As measured, MgTe (P63mc) has a formation enthalpy of -208 kJ/mol (powder, tabulated experimental enthalpy).
Q: What does HSE06+D3 give for wurtzite magnesium telluride?
A: The E_form is -0.97 eV/atom.

Task: estimate the MACE-MPA-0 (machine-learned potential) result for Rh2CuAl4 (R-3m).
Answer: E_form -0.70 eV/atom

Task: estimate the r²SCAN with spin–orbit coupling result for orthorhombic Cr3GaC (chromium gallium carbide) (Cmcm, no. 63).
Answer: MAE density 0.60 MJ/m³ and MAE 0.074 meV per magnetic atom

Task: estimate the HSE result for Cu on Al's site in amorphous Al2SiO5 (remark: this method failed its lab check; a learned potential made the glass; HSE06 spreads holes too much in silica).
Answer: site-to-site standard deviation of the ε(0/-1) transition level relative to the valence band maximum 0.41 eV and site-to-site standard deviation of the ε(-1/-2) transition level relative to the valence band maximum 0.54 eV

Q: What does r²SCAN+U give for Li4CaCu3F12 (Im-3)?
A: The Cu atomic magnetic moment μ(Cu) is 0.79 Bohr magnetons and the F atomic magnetic moment μ(F) is 0.05 Bohr magnetons.

Q: What does r²SCAN give for monoclinic AgTeO4 (C2/c, no. 15)?
A: The per-atom electron population of the occupied Ag(4d) states is 9.4, the mean energy of the filled silver 4d states measured from the valence band edge is -2.66 eV, the per-atom electron population of the occupied Te(5s) states is 0.7, the mean energy of the filled tellurium 5s states measured from the valence band edge is -10.27 eV, the per-atom electron population of the occupied Te(5p) states is 1.3 and the mean energy of the filled tellurium 5p states measured from the valence band edge is -6.04 eV.

Task: estimate the r²SCAN+U result for orthorhombic CuRuO4 (copper ruthenium oxide) (Cmmm, no. 65).
Answer: calculated E_g (direct) 0.43 eV

Task: estimate the r²SCAN result for tetragonal lithium tetrahydroberyllate (I-42m, no. 121).
Answer: nearest-neighbour bond length d(Be–H) 1.42 Å and nearest-neighbour bond length d(Li–H) 1.84 Å

Task: estimate the r²SCAN+rVV10 result for monoclinic intermetallic In2GaBi (P21/m, no. 11).
Answer: real dielectric function ε_1(633 nm) -31 and imaginary part of the relative permittivity at 633 nm 25

Task: estimate the r²SCAN with spin–orbit coupling result for orthorhombic Sc2SeS2 (Immm, no. 71).
Answer: intrinsic thermopower at 900 K -39 μV K⁻¹

Q: What does r²SCAN with spin–orbit coupling give for conduction electrons in tetragonal ordered InAs0.5P0.5 (P-4m2, no. 115) (remark: The undoped crystal's own electrons and holes change the coefficient by 10 μV/K or more up to 10¹⁸ per cm³ at 900 K, and the second set's often at heavier doping and lower temperature too. Those values hang on the gap, and on giving electrons and holes the same relaxation time. r2SCAN usually makes a gap too narrow. HSE06 gives these bands a gap of 0.81 eV)?
A: The S at carrier concentration 1e+18 cm⁻³ and T = 300 K is -126 μV K⁻¹ and the S at carrier concentration 1e+19 cm⁻³ and T = 300 K is -41 μV K⁻¹.

Task: estimate the r²SCAN result for orthorhombic intermetallic Fe2Co3Al (Cmmm, no. 65).
Answer: atomic volume 11.4 Å³ per atom

Task: estimate the r²SCAN result for tetragonal intermetallic Sc4AuAl3 (P4/mmm, no. 123).
Answer: free-carrier plasma energy without interband screening 3.22 eV, lowest unscreened intraband plasma energy over electric-field directions 2.34 eV, energy of the lowest-lying plasmon 13.90 eV, localised surface plasmon Q factor (−ε_1/ε_2) for 633 nm light 0.11, fraction of incident sunlight absorbed by an opaque specimen 43 % and luminous transmittance T_lum for a 10 nm thin film 23 %

Q: What does r²SCAN give for rhombohedral Pr4CuS3 (praseodymium copper sulfide) (R-3m, no. 166)?
A: The E_form is -1.72 eV/atom.

Q: What does r²SCAN give for TiVPt2 (P4/mmm)?
A: The interband imaginary permittivity ε″ at 3 eV is 20 and the interband imaginary permittivity ε″ at 5 eV is 11.

Task: estimate the r²SCAN+rVV10 result for triclinic diphosphorus tetrabromide (P-1, no. 2).
Answer: hole effective mass at 27° from the a* axis 0.82 m_e, m_h* at 6° from [110] 2.5 m_e and hole effective mass at 6° from the normal to the ab plane 6.8 m_e

Task: estimate the HSE result for tetragonal TmPaGe2O8 (I-4m2, no. 119) (remark: 4f levels left out).
Answer: calculated E_g (direct) 5.04 eV, calculated electronic band gap E_g with SOC included 4.60 eV and calculated E_g^dir (with SOC) 4.63 eV

Q: What does r²SCAN+rVV10 give for C12H14N2O (P-1)?
A: The nearest-neighbour bond length d(H–N) is 1.02 Å, the nearest-neighbour bond length d(C–H) is 1.08 Å, the nearest-neighbour bond length d(C–O) is 1.22 Å, the nearest-neighbour bond length d(C–N) is 1.31 Å and the nearest-neighbour C–C distance is 1.39 Å.

Q: What does r²SCAN+rVV10 give for the (01-18) surface of Ge3As2Se6 (R-3m) (ending in Se over As, from the bulk band edges)?
A: The E_vac − E_VBM is 4.62 eV.

Task: estimate the GGA-PBEsol result for orthorhombic BaSeBr (Immm, no. 71) (uniaxial strain ε = -4.5% along [010]) (remark: without LO-TO splitting).
Answer: top zone-centre optical mode 264 1/cm

Task: estimate the r²SCAN result for trigonal Tc2H (technetium hydride) (P-3m1, no. 164).
Answer: reflectivity (450 nm) 67 %, reflectivity (550 nm) 60 %, reflectivity (633 nm) 57 % and reflectivity (650 nm) 56 %

Q: What does r²SCAN+rVV10 give for tetragonal CaGaAlSe4 (calcium gallium aluminum selenide) (P4/nbm, no. 125)?
A: The vibrational free energy at 50 K is 31 meV per atom, the vibrational free energy at 100 K is 27 meV per atom, the vibrational free energy at 200 K is 6 meV per atom, the vibrational free energy at 298 K is -25 meV per atom, the vibrational free energy at 600 K is -163 meV per atom and the vibrational free energy at 1000 K is -405 meV per atom.

Task: estimate the r²SCAN+rVV10 with HSE06 band edges result for the V_Li defect in monoclinic LiTlHPO3 (C2, no. 5) (remark: further charges may be stable).
Answer: transition level ε(0/-1) measured from the VBM 1.43 eV, transition level ε(0/-1) measured down from the CBM 3.71 eV, transition level ε(-1/-2) measured from the VBM 4.89 eV and transition level ε(-1/-2) measured down from the CBM 0.24 eV

Q: What does r²SCAN give for the Ta_Sc defect in cubic intermetallic ScPdNiGa (F-43m, no. 216) (1-in-8 replacement)?
A: The cell parameter a is 6.176 Å, the average nearest-neighbor distance at the 8-coordinate dopant site is 2.596 Å and the ΔV_atom/V_atom is -0.168 %.

Task: estimate the r²SCAN+rVV10 result for rhombohedral KCeSe2 (potassium cerium selenide) (R-3m, no. 166).
Answer: convex hull distance ΔE_hull 0.0 meV per atom, atomization energy per atom 4.70 eV/atom and mass per unit volume 4.50 g cm⁻³

Task: estimate the r²SCAN result for rhombohedral intermetallic Hf2V3Mo (R-3m, no. 166).
Answer: interband imaginary permittivity ε″ at 0.5 eV 93, interband imaginary permittivity ε″ at 0.75 eV 58, interband imaginary permittivity ε″ at 1 eV 45, interband imaginary permittivity ε″ at 1.25 eV 37, interband imaginary permittivity ε″ at 1.5 eV 33 and interband imaginary permittivity ε″ at 2 eV 37

Q: What does r²SCAN+rVV10 give for tetragonal CuHg2GaTe4 (copper mercury gallium telluride) (I-42m, no. 121)?
A: The mass per unit volume is 7.08 g cm⁻³, the formation energy ΔE_cp relative to the most competing phases is 13 meV per atom and the atomization energy per atom is 2.56 eV/atom.

Task: estimate the r²SCAN result for cubic intermetallic La2MnGa6 (Fm-3m, no. 225).
Answer: logarithmic derivative of the magnetic moment with respect to volume 1.01 and hydrostatic bulk modulus 70.9 GPa

Q: What does r²SCAN with HSE06 band edges give for the N_Bi defect in tetragonal intermetallic Ti2Ni2AlBi (I-42d, no. 122)?
A: The zero-phonon line energy E_ZPL for capture of a hole by the defect with charge -1 is 0.41 eV, the relaxation energy E_rel (hole capture, initial charge -1) is 0.08 eV, the emission peak energy for radiative hole capture in charge state -1 is 0.34 eV and the emission FWHM at 300 K for hole capture in charge state -1 is 0.15 eV.

Task: estimate the r²SCAN shifted to the HSE06 gap result for rhombohedral Rb2PbZr3O8 (rubidium lead zirconium oxide) (R3m, no. 160).
Answer: real part of the refractive index at 589 nm with the electric field perpendicular to c 2.02 and n_c(589 nm) 1.87

Q: What does r²SCAN give for orthorhombic KNa2SbS2Se2 (Fmm2, no. 42)?
A: The static relative permittivity is 9.0.

Task: estimate the r²SCAN result for rhombohedral SbLaO3 (R3m, no. 160).
Answer: Debye temperature from elastic wave velocities 212.5 K